| formula | space group | system | functional | remark | result | measured |
|---|---|---|---|---|---|---|
| Ca4Bi3SbSe8F4 | I4mm | - | r2SCAN+D3(BJ) | - | ΔH_mix relative to CaBiSe2F (P4/nmm) and CaSbSe2F (P4/nmm) 2.304 meV/atom | - |
| junction between β-Al0.75Ga1.25O3 and β-Ga2O3 grown on β-Al0.25Ga1.75O3(−201) | - | - | a dielectric-dependent hybrid with spin–orbit coupling | - | conduction band offset Ec(β-Ga2O3) − Ec(β-Al0.75Ga1.25O3) -0.586 eV; calculated energy gap of β-Al0.75Ga1.25O3 5.817 eV; calculated energy gap of β-Ga2O3 5.118 eV | - |
| TeO3 | R-3c | holes | HSE06 with spin–orbit coupling | - | maximum power factor divided by relaxation time at room temperature 22 ×10¹⁰ W/(m K² s); maximum power factor divided by relaxation time at 600 K 42 ×10¹⁰ W/(m K² s); maximum power factor divided by relaxation time at 900 K 51 ×10¹⁰ W/(m K² s) | - |
| YPt3Ga4 | P4/mmm | - | DFT (r2SCAN) | - | ρ × λ (worst axis) 15.2 ×10⁻¹⁶ Ω m² | - |
| Li3FeAl2O6 | C2/m, no. 12 | - | r2SCAN+U | - | electron mass parallel to the b-axis 5.6 mₑ; electron effective mass me* along the a direction 5.7 mₑ | - |
| BaNi3Cu2 | P6/mmm, no. 191 | - | DFT (r2SCAN) | - | real dielectric function ε1(633 nm) -0.59; absorptive part ε2 of the complex permittivity for 633 nm light 22 | - |
| YCuAlP | P4/nmm, no. 129 | - | r2SCAN+rVV10 | - | density 4.83 g/cc; formation energy ΔEcp relative to the most competing phases 61 meV/atom; cohesive energy (E_coh) 4.94 eV atom⁻¹; electronic DOS g(EF) 0.18 per eV per atom | - |
| MnOF | Pm, no. 6 | - | r2SCAN+U | - | shortest Mn–O bond length 1.85 Å; shortest Mn–F bond length 2.01 Å | - |
| MgCuN | P42/mmc, no. 131 | - | MACE-MPA-0 (machine-learned potential) | without LO-TO splitting | highest-frequency Γ mode without LO–TO splitting 855 1/cm | - |
| IrPTe | Pbca, no. 61 | holes | HSE06 with spin–orbit coupling | - | Seebeck coefficient S at T = 900 K and doping concentration 1e+18 cm⁻³ 703 μV K⁻¹; Seebeck coefficient S at T = 900 K and doping concentration 1e+19 cm⁻³ 505 μV K⁻¹; Seebeck coefficient S at T = 900 K and doping concentration 1e+20 cm⁻³ 307 μV K⁻¹; Seebeck coefficient S at T = 900 K and doping concentration 1e+21 cm⁻³ 119 μV K⁻¹ | - |
| Nb3VRu | C2/m, no. 12 | - | DFT (r2SCAN) | - | lightness (L*) 83; a* coordinate in CIELAB color space 0.00; b* value 3; colour coordinate C* (CIELAB) 4 | - |
| AgBS2 | - | (001)-oriented film, about 9 Å thick, orientation given in the ordered crystal's axes, with selenium in place of the outermost sulfur | hybrid DFT (HSE06) | - | calculated lowest direct bandgap 2.734 eV | - |
| BaMn2Sb2 | I4/mmm, no. 139 | - | r2SCAN+rVV10 | - | average Ba vibrational frequency ωav 68 1/cm; average Mn vibrational frequency ωav 157 1/cm; average Sb vibrational frequency ωav 110 1/cm | - |
| C6H7N3OS | P21/c, no. 14 | at 4 GPa | DD-r2SCANH | - | calculated electronic band gap 4.07 eV | - |
| ZrTa3C4 | I4/mmm, no. 139 | - | DFT (r2SCAN) | - | shear modulus 222 GPa; Young's modulus E 538 GPa | - |
| Fe5Si3 | Cmmm | - | DFT (r2SCAN) | - | avg. Bader charge (Fe) -0.20 e; avg. Bader charge (Si) 0.34 e | - |
| RbHg2InCl8 | P-1, no. 2 | - | r2SCAN+rVV10 | - | In quadrupolar coupling constant CQ (absolute value) 241 MHz; highest nuclear quadrupole resonance frequency of indium 37.8 MHz | - |
| Se | P3221 | - | r2SCAN+rVV10 | - | selenium 4p occupation number per atom 4.1; band center ε_4p − E_VBM of occupied Se states -2.99 eV | - |
| Mg4RhPd2Au | R-3m | - | DFT (r2SCAN) | - | ε2^inter(3 eV) 7.6; ε2^inter(5 eV) 3.3 | - |
| SrY2TiN4 | Cmcm, no. 63 | - | DFT (r2SCAN) | - | zz component of the Ti electric-field-gradient tensor in its principal axis system 3.46 ×10²¹ V/m²; Ti quadrupolar asymmetry parameter ηQ 0.50; Ti quadrupolar coupling constant CQ (absolute value) 20.6 MHz; highest nuclear quadrupole resonance frequency of titanium 4.31 MHz | - |
| Ni3Pt2Au | P4/mmm | - | DFT (r2SCAN) | - | ε2^inter(0.5 eV) 109; ε2^inter(0.75 eV) 57; ε2^inter(1 eV) 41; ε2^inter(1.25 eV) 35; ε2^inter(1.5 eV) 29; ε2^inter(2 eV) 18 | - |
| NaCr3O8 | C2/m, no. 12 | (001) slab, terminated by half a layer of Na, with O beneath | r2SCAN+U | - | calculated forbidden gap width at the crystal surface 1.92 eV | - |
| C3H8NO6PZn | P21/c, no. 14 | - | r2SCAN+rVV10 | - | volume 8.9 Å³/atom | volume = 9.24 Å³/atom (297 K, diffraction) |
| GaAl3N4 | P-43m | N on Al's site | r2SCAN with HSE06 band edges | - | ε(2+/+) − Ev 1.29 eV; Ec − ε(2+/+) 3.33 eV; ε(+/0) − Ev 2.45 eV; Ec − ε(+/0) 2.18 eV; ε(0/-) − Ev 2.66 eV; Ec − ε(0/-) 1.97 eV | - |